First-principles data

## HfZr2AlN4 (I-4m2, #119)
DFT (PBEsol) results
lowest zone-center optical phonon frequency (negative if imaginary): 68.33 cm-1
phonon resistivity ρ_ph perpendicular to c at T = 300 K: 11.38 μΩ cm
c-axis resistivity due to electron-phonon scattering at 300 K: 43.30 μΩ cm
electron-phonon coupling parameter: 0.454
electron MFP at 300 K: 7.913 nm

## NaNbSe2 (P6_3/mmc, #194)
DFT (r2SCAN) results
D_calc: 5.57 g/cm3
energy relative to competing phases: 12 meV/atom
cohesive energy: 4.32 eV atom⁻¹

## Ca2Hg3Tl3 (Im-3m)
DFT (r2SCAN) results
D_calc: 10.21 g/cm3
energy relative to competing phases: 36 meV/atom
N(E_F): 0.53 per eV per atom

## Li15Cu8Ge6 (R-3m, #166)
BEEF-vdW results
magnetic moment: 0.00 μB/atom

## KCrSe2 (R-3m, #166)
DFT (PBE) results
atomic volume: 23.9 Å3/atom

## BeAs9 (P3m1)
DFT (r2SCAN) results
ΔH_f: 0.03 eV atom⁻¹

## SnGeTe2 (Cm)
hybrid DFT (HSE06) results
theoretical smallest direct gap: 0.462 eV

## SnPbGe2 (R3m), +1% uniaxial strain along [0001]
DFT (PBE) results
density of states within about 0.2 eV of the Fermi energy: 0.131 states/eV per atom
strain-induced change in total energy: 0.631 meV/atom
uniaxial tensile stress (negative in compression): 0.681 GPa

## Hf7O10F8 (P21/m)
hybrid DFT (HSE06) results
remark: without LO-TO splitting
top zone-centre optical mode: 887 cm-1

## Cs3K(TeO3)2 (P-3m1)
hybrid DFT (HSE06) results
theoretical direct gap E_g^dir: 4.75 eV

## NaFe2O4 (P-1, #2)
r2SCAN+U results
D_calc: 3.94 g/cm3

## Ge, doped with 10^20.35 cm⁻³ Ga, grown at 400 °C with 10^−1 bar of hydrogen, annealed at 300 °C
Our DFT code (r2SCAN) results
log10 of the hole concentration in cm⁻³: 20.35

## InGeSe3 (R-3)
r2SCAN+rVV10 with independent particles and r2SCAN+rVV10's gap, where absorption reaches 1 per μm results
remark: by direct transitions alone, 0.64 eV above the indirect gap
photon energy at α = 1 × 10⁴ cm⁻¹: 1.68 eV

## Cd3SeTe2 (P3m1), at 1.5 GPa
DFT-LDA results
lowest zone-center optical phonon frequency (negative if imaginary): 24.85 cm-1

## wurtzite AlP (P63mc)
DFT (PBEsol) results
polycrystalline shear wave velocity: 4.338 km s⁻¹
Debye temperature from elastic constants: 526.5 K
observed: AlP (F-43m): Debye temperature = 687 K (300 K)

## Cs2KOsO6 (Fmm2, #42)
DFT (r2SCAN) results
D_calc: 5.25 g/cm3
cohesive energy: 4.18 eV atom⁻¹

## cubic indium monophosphide (F-43m, #216), under uniaxial strain of -2% in the [111] direction
hybrid DFT (HSE06) results
theoretical smallest direct gap: 1.272 eV
observed: unstrained InP (sphalerite, F-43m): band gap = 1.35 eV (at Γ)

## La2MnFeO6 (P2_1/c, #14)
DFT (PBE) results
ΔH_f: -2.51 eV atom⁻¹

## Sc2TiFe3Si3 (Ima2, #46)
DFT (PBE) results
D_calc: 5.11 g/cm3
energy relative to competing phases: 69 meV/atom
cohesive energy: 5.33 eV atom⁻¹
N(E_F): 0.50 per eV per atom

## ordered Cd0.5Zn0.5Te (P-4m2, #115)
DFT (r2SCAN) results
m_e*: 0.10 m0

## NbNCl2 (Imm2, #44)
hybrid DFT (HSE06) results
theoretical energy gap: 1.53 eV

## VMnP8 (C2, #5)
r2SCAN+rVV10 results
ΔH_f: -0.37 eV atom⁻¹

## Sm4O4Se3 (Amm2)
hybrid DFT (HSE06) results
remark: 4f levels left out
theoretical direct gap E_g^dir: 2.16 eV
observed: band gap = 1.9 eV (diffuse reflectance)

## caesium permanganate (F-43m, #216)
DFT (r2SCAN) results
theoretical direct gap E_g^dir: 2.42 eV

## Tl2Pt3O4 (I4/mmm, #139)
rev-vdW-DF2 results
D_calc: 10.15 g/cm3
energy relative to competing phases: 414 meV/atom

## Mg3Zn2O5 (R-3m), neutral Zn vacancy, 40-atom cell
DFT (PBEsol) results
net magnetic moment of the simulation cell (spin only): 1.98 μ_B
highest spin magnetic moment among all atomic sites: 0.251 μ_B

## WS2:Ta ([Ta] = 10^20.62 cm⁻³, growth temperature 1100 °C, anion share 0.65)
VASP (PBEsol) results
log10 of the hole concentration in cm⁻³: 20.62
chemical potential excess over saturation: -0.289 eV

## Sr2AgPI2 (P6_3/mmc, #194), gap: HSE06, wavelength: 589, thickness: 500
HSE06 (with r2SCAN's spin-orbit coupling added) results
theoretical SOC-corrected band gap: 1.69 eV
theoretical difference between the minimum direct and fundamental band gaps including spin–orbit coupling: 0.00 eV

## AgHg4O4F (P-1, #2)
r2SCAN+rVV10 results
D_calc: 10.59 g/cm3
energy relative to competing phases: 3 meV/atom
cohesive energy: 2.44 eV atom⁻¹

## BiUTaO6 (P-1, #2)
DFT (PBEsol) results
D_calc: 10.13 g/cm3
N(E_F): 0.70 per eV per atom

## Pb2DyTaO6 (Imm2, #44)
hybrid DFT (HSE06) results
remark: 4f levels left out
theoretical direct gap E_g^dir: 1.43 eV

## HfWSi (F-43m, #216)
DFT (r2SCAN) results
D_calc: 11.02 g/cm3
energy relative to competing phases: 1298 meV/atom
cohesive energy: 5.69 eV atom⁻¹
N(E_F): 0.79 per eV per atom